Formula & Space group & System & Method & Result & experiment \\
\hline
pyrite-type palladium diarsenide & - & (110) facet & r²SCAN+rVV10 & WF 4.82 eV & - \\
eriochalcite (CuCl$_2$·2H$_2$O) & - & - & r²SCAN+rVV10 & spacing between the uppermost valence band and the next one of like spin 0.00 eV & - \\
La3Au2Ge2 & C2/m & - & r²SCAN & DOS at E$_F$ 0.86 per eV per atom & - \\
NiCo3Se4 & P-43m & - & r²SCAN & E$_f$ -0.25 eV/atom & - \\
Ag1 Ce1 F6 Tl1 & P$\bar{3}$1c, trigonal & - & r²SCAN & average Bader volume of Tl 32.6 Å³; average Bader volume of Ag 21.2 Å³; average Bader volume of Ce 16.0 Å³; average Bader volume of F 18.0 Å³ & - \\
Co5Ru2 & C2/m & - & PBEsol+DMFT & largest lasting magnetic moment of any d shell in the paramagnetic regime 0.476 μ_B; largest instantaneous d-shell magnetic moment 1.552 μ_B; quasiparticle mass enhancement 1/Z 1.646 & - \\
Cu4ZnFeGe2S8 & Amm2 & - & r²SCAN and HSE06 & ion-clamped dielectric constant 6.94; ε$_{ion}$ 1.87; refractive index n 2.63; double refraction 0.077; optical reflectivity at photon energies below E$_g$ 0.202; α$_e$ 46.8 Å³ per formula unit & - \\
F5 Ni3 O1 & Amm2, orthorhombic & - & r²SCAN+U & mean Bader charge on nickel atoms 1.52 e; mean Bader charge on oxygen atoms -0.78 e; mean Bader charge on fluorine atoms -0.75 e & - \\
As2 Eu1 Zn2 & P$\bar{3}$m1, trigonal & - & r²SCAN & net magnetization 1.40 Bohr magnetons per atom & saturation moment per atom = 1.4 μB (trigonal, single crystal, 2 K, VSM magnetization) \\
titanium(III) oxide chloride & Pmmn, orthorhombic & - & rVV10 & E$_f$ -2.51 eV/atom & formation enthalpy = -180 kcal/mol (298 K) \\
Au2 Si1 Y1 & Cmcm, orthorhombic & - & r²SCAN & average Bader volume of Y 14.8 Å³; average Bader volume of Au 23.0 Å³; average Bader volume of Si 15.3 Å³ & - \\
NaTmS2 & R-3m & - & r²SCAN & effective mass of electrons 0.54 m0 & - \\
Cr2 Ga4 Sc1 & I4/mmm, tetragonal & - & r²SCAN & ρλ along the worst axis 27.8 ×10⁻¹⁶ Ω m² & - \\
Cl6 K3 Lu1 & R$\bar{3}$, rhombohedral & - & r²SCAN+rVV10 shifted to the HSE06 gap & n(E ⊥ c) at 589 nm 1.63; n$_c$(589 nm) 1.62 & - \\
Ga1 Ni1 Pd1 Sr1 & R3m, rhombohedral & - & r²SCAN & σ$_{abs}$/V for a small spherical nanoparticle in water at λ = 400–700 nm 25 μm²/μm³; σ$_{abs}$/V for a small spherical nanoparticle in water at λ = 700–1350 nm 6.1 μm²/μm³ & - \\
VF2 & Pmn21 & temperature: 300 & r²SCAN+U & 4-phonon to total scattering rate ratio τ$_{4ph}$⁻¹/τ$_{tot}$⁻¹ for heat-carrying modes (phonon BTE, r2SCAN+U, 300 K) 13.0 %; phonon mean free path at 50% cumulative lattice thermal conductivity at room temperature (BTE, r2SCAN+U) 17.8 nm & - \\
RbIO4 & I41/a & at 300 K & r²SCAN & median mean free path of heat-carrying phonons 7.7 nm; median velocity of the phonons responsible for heat conduction 1.6 km/s; median relaxation time of heat-carrying phonons 4.3 ps & - \\
Ga4 Mg1 Sr1 & P$\bar{6}$m2, hexagonal & - & rSCAN & computed band gap 0.00 eV & - \\
Cu1 Pd1 S3 Sb1 & P2$_1$2$_1$2$_1$, orthorhombic & - & r²SCAN & magnitude of the Sb quadrupole coupling constant 312 MHz; highest Sb NQR frequency 91.6 MHz & - \\
K4NaNi3F12 & Im-3m & - & r²SCAN+U & E$_f$ -2.65 eV/atom & - \\
Co1 In2 Pd3 & Cm, monoclinic & lattice fixed to that of CoCu$_3$In$_2$ & HSE06 & electronic density of states near the Fermi level (within about 0.4 eV) 0.280 states/eV per atom; degree of spin polarisation around E$_F$ -2.84 %; maximum atom-resolved spin moment 1.905 μ_B & - \\
Ni5ZnAl4 & P4/mmm & - & r²SCAN & ω$_p$ 6.23 eV; Fermi velocity v$_F$ (rms) 6.34 ×10⁵ m/s; figure of merit ρ$_{0λ}$ 8.21 ×10⁻¹⁶ Ω m²; lowest plasma frequency ω$_p$ 5.94 eV; maximum plasma energy ħω_p 6.37 eV; ρ$_{0λ}$ along the best axis 7.73 ×10⁻¹⁶ Ω m² & - \\
Cl1 H1 S1 Zr1 & R3m, rhombohedral & 2D slab, number of layers: 1 & rev-vdW-DF2 & cleaving energy 0.33 J m⁻² & - \\
ZnMnGa4S8 & C2 & - & r²SCAN & mean atomic volume 21.4 A^3/atom & - \\